DFT results

- Cs5CrCl8 [Cmmm, No. 65]: r²SCAN+U+rVV10 average volume per atom 43 Å^3/atom
- K3SeF7 [P4/mbm, No. 127]: r2SCAN average volume per atom 16 Å^3/atom
- BiFe2InO6 [R3, No. 146]: r²SCAN+U average volume per atom 12 Å^3/atom
- L10 CoPt: HSE03 average volume per atom 14 Å^3/atom; vs experiment: volume = 13.34 Å³/atom (diffraction)
- caustic soda (NaOH) [P2_1/m, No. 11]: r²SCAN+rVV10 average volume per atom 10 Å^3/atom; vs experiment: volume = 10.98 Å³/atom (diffraction)
- Ba2PdCuP2 [Amm2, No. 38]: r2SCAN average volume per atom 24 Å^3/atom
- InAl3P3As [P3m1, No. 156]: HSE06 average volume per atom 22 Å^3/atom
- 36H-SiC [P3m1]: r2SCAN average volume per atom 10 Å^3/atom; vs experiment: volume = 10.33 Å³/atom (diffraction)
- SrTi4(AsO4)6 [R-3, No. 148]: r2SCAN average volume per atom 14 Å^3/atom
- BaCdSn2F8 [P2/m, No. 10]: r²SCAN+rVV10 average volume per atom 16 Å^3/atom
- Sr5Ag4In [P4/mmm]: r2SCAN average volume per atom 30 Å^3/atom
- fcc copper: vdW-DF-cx average volume per atom 11 Å^3/atom; vs experiment: volume = 11.81 Å³/atom (diffraction)
- AuAl8 [I4/mmm, No. 139]: PET-MAD-S 1.6 (machine-learned potential) average volume per atom 16 Å^3/atom
- K3Cu3Th2S7 [Cmcm, No. 63]: r²SCAN0 average volume per atom 24 Å^3/atom; vs experiment: K3Cu3Th2S7 (Pbcn): volume = 23.32 Å³/atom (273 K, diffraction)
- FrCsPtH2 [P4/mmm, No. 123]: SCAN+rVV10 average volume per atom 26 Å^3/atom
- Cr2Ni3Rh3 [Pmmm, No. 47]: r2SCAN average volume per atom 12 Å^3/atom
- NaLiSi4N6 [P3_1, No. 144]: r2SCAN average volume per atom 10 Å^3/atom
- CrWN2 [Amm2, No. 38]: r2SCAN average volume per atom 10 Å^3/atom
- LiMn(HPO4)2 [P2_12_12, No. 18]: r²SCAN+U average volume per atom 10 Å^3/atom
- lutetium disilicate (Lu2Si2O7) [P2_1/c, No. 14]: r2SCAN average volume per atom 12 Å^3/atom; vs experiment: Lu2Si2O7 (C2/m): volume = 12.51 Å³/atom (293 K, diffraction)
- Ag5Sn3 [Cmcm]: r2SCAN average volume per atom 21 Å^3/atom
- NiInCr4Se8 [F-43m, No. 216]: r2SCAN average volume per atom 21 Å^3/atom
- SrMg2I6 [C2/m]: r²SCAN+rVV10 average volume per atom 38 Å^3/atom
- TiTaRuAl [Pmmm, No. 47]: HSE06 average volume per atom 15 Å^3/atom
- Mg2InCr3S8 [R-3m, No. 166]: r2SCAN average volume per atom 20 Å^3/atom
- trimagnesium diphosphide (Mg3P2) [C2/m, No. 12]: PBEsol average volume per atom 20 Å^3/atom; vs experiment: Mg3P2 (Pn-3m): volume = 20.75 Å³/atom (diffraction)
- Sn3Si2C3 [Fmm2, No. 42]: TM average volume per atom 17 Å^3/atom
- YScZn2 [P4/mmm, No. 123]: r2SCAN average volume per atom 20 Å^3/atom
- TaFeRuGa [F-43m, No. 216]: r2SCAN average volume per atom 14 Å^3/atom
- Ti4RuCo4Ni [P4/mmm], +1.5% biaxial strain in the (001) plane: PBEsol average volume per atom 13 Å^3/atom
- YAgTe2 [P-42_1m, No. 113]: r2SCAN average volume per atom 30 Å^3/atom
- In3Ga4Sn2 [P-1, No. 2]: r2SCAN average volume per atom 24 Å^3/atom